Measured properties

## Pu3Si2 (tetragonal, P4/mbm, Z = 2)
Lab-measured results
unit cell volume: 229 Å³

## AuMg3 (DO_18, P63/mmc, 8 atoms per cell)
Lab-measured results
unit cell volume: 157 Å³

## Tc2Al (MoSi2 type, I4/mmm, Z = 2)
Lab-measured results
unit cell volume: 84 Å³

## FeNi2S4 (violarite, inverse spinel, Fd-3m, Z = 8, 298 K, powder neutron diffraction)
Lab-measured results
unit cell volume: 842 Å³

## InNCe3 (cubic antiperovskite, Pm-3m, Z = 1)
Lab-measured results
unit cell volume: 128 Å³

## SiO2 (R-3, hexagonal axes, 360 atoms per cell, 183 K, diffraction)
Lab-measured results
unit cell volume: 6830 Å³

## SiO2 (β-cristobalite, I-42d, Z = 4)
Lab-measured results
unit cell volume: 184 Å³

## Eu3Os4Ge13 (Pr3Rh4Sn13 type, Pm-3n, 40 atoms per cell)
Lab-measured results
unit cell volume: 742 Å³

## Ba2EuSbO6 (Fm-3m, 40 atoms per cell, diffraction)
Lab-measured results
unit cell volume: 612 Å³

## BaYCo2O5 (Pmma, Z = 2, diffraction)
Lab-measured results
unit cell volume: 225 Å³

## Tb (hcp, P63/mmc, 2 atoms per cell)
Lab-measured results
unit cell volume: 63 Å³

## NiTe (NiAs type, P63/mmc, Z = 2)
Lab-measured results
unit cell volume: 72 Å³

## PNF2 (Cmc21, Z = 4, diffraction)
Lab-measured results
unit cell volume: 227 Å³

## AgY (CsCl type, Pm-3m, Z = 1, 298 K)
Lab-measured results
unit cell volume: 47 Å³

## CsNO3 (I (cubic), Pa-3, 40 atoms per cell, high-temperature phase, above 154 C)
Lab-measured results
unit cell volume: 724 Å³

## AgI (γ, F-43m, Z = 4)
Lab-measured results
unit cell volume: 274 Å³

## H5C5NCl2 (P21/m, 26 atoms per cell, 173 K, diffraction)
Lab-measured results
unit cell volume: 314 Å³

## SnNCe3 (cubic antiperovskite, Pm-3m, 5 atoms per cell)
Lab-measured results
unit cell volume: 126 Å³

## ZnGa2O4 (cubic normal spinel, Fd-3m, Z = 8)
Lab-measured results
unit cell volume: 579 Å³

## ErAl3 (Cu3Au type, Pm-3m, Z = 1)
Lab-measured results
unit cell volume: 75 Å³

## Ce4GaSbS9 (Aea2, Z = 8, 293 K, diffraction)
Lab-measured results
unit cell volume: 2860 Å³

## NiMnSb (half-Heusler, F-43m, Z = 4)
Lab-measured results
unit cell volume: 208 Å³

## TiNi (cubic, Pm-3m, 2 atoms per cell, X-ray diffraction)
Lab-measured results
unit cell volume: 27 Å³

## Zn(HO)2 (P-3m1, Z = 1, powder, X-ray diffraction)
Lab-measured results
unit cell volume: 42 Å³

## Ti4Ni2O (Fd-3m, Z = 16, X-ray and neutron powder diffraction)
Lab-measured results
unit cell volume: 1450 Å³

## TbTe (Fm-3m, 8 atoms per cell, diffraction)
Lab-measured results
unit cell volume: 227 Å³

## MnB (Cmcm, 8 atoms per cell, single crystal, single-crystal X-ray diffraction)
Lab-measured results
unit cell volume: 68 Å³

## UOTe (PbFCl type, P4/nmm, Z = 2)
Lab-measured results
unit cell volume: 120 Å³

## LaBi2IO4 (P4/mmm, Z = 1, diffraction)
Lab-measured results
unit cell volume: 155 Å³

## C2H3S (R-3, hexagonal axes, 108 atoms per cell, 120 K, diffraction)
Lab-measured results
unit cell volume: 1160 Å³

## MoH2Cl2O3 (Pmn21, 16 atoms per cell, diffraction)
Lab-measured results
unit cell volume: 248 Å³

## ZrZn (Pm-3m, 2 atoms per cell, diffraction)
Lab-measured results
unit cell volume: 37 Å³